Measured properties

compound, source, unit cell volume
"NaBrO3 (P213, 20 atoms per cell)", measured, "301.6 Å³, or 15.08 Å³ per atom"
"TlAuCl4 (C2/c, 24 atoms per cell, diffraction)", measured, "678.1 Å³, or 28.26 Å³ per atom"
"Ti5Si3 (D8_8, P63/mcm, 16 atoms per cell)", measured, "251.2 Å³, or 15.70 Å³ per atom"
"Co2Si (Pnma, Z = 4, diffraction)", measured, "130.7 Å³, or 10.89 Å³ per atom"
"V6Ga5 (δ, hexagonal, P63/mmc, 22 atoms per cell, x-ray diffraction)", measured, "325.5 Å³, or 14.80 Å³ per atom"
"CsFe2As2 (tetragonal ThCr2Si2 type, I4/mmm, 10 atoms per cell, single crystal, 300 K, four-circle X-ray diffraction)", measured, "230.5 Å³, or 23.05 Å³ per atom"
"CuB2O4 (I-42d, 84 atoms per cell, diffraction)", measured, "747.2 Å³, or 8.90 Å³ per atom"
"BaPdSb2 (Cmcm, Z = 4, X-ray diffraction)", measured, "443.1 Å³, or 27.69 Å³ per atom"
"RbNiF3 (P63/mmc, Z = 6, diffraction)", measured, "422.6 Å³, or 14.09 Å³ per atom"
"Zn2SiO4 (willemite, R-3, hexagonal axes, Z = 18)", measured, "1566 Å³, or 12.43 Å³ per atom"
"Ba2Zn2B6O13 (P-1, Z = 2, 300 K, diffraction)", measured, "553.9 Å³, or 12.04 Å³ per atom"
"TbCuH3SO7 (Pnma, 52 atoms per cell, 223 K, diffraction)", measured, "553.2 Å³, or 10.64 Å³ per atom"
"Cs2RuO4 (orthorhombic, Pnma, Z = 4, 300 K, Pnma setting, powder XRD)", measured, "630.9 Å³, or 22.53 Å³ per atom"
"Hf2S (P63/mmc, 6 atoms per cell, X-ray diffraction)", measured, "116 Å³, or 19.33 Å³ per atom"
"Th (fcc, Fm-3m, 4 atoms per cell, 298 K, X-ray powder diffraction)", measured, "131.5 Å³, or 32.87 Å³ per atom"
"SnF2 (P212121, 12 atoms per cell, powder, diffraction)", measured, "217.4 Å³, or 18.11 Å³ per atom"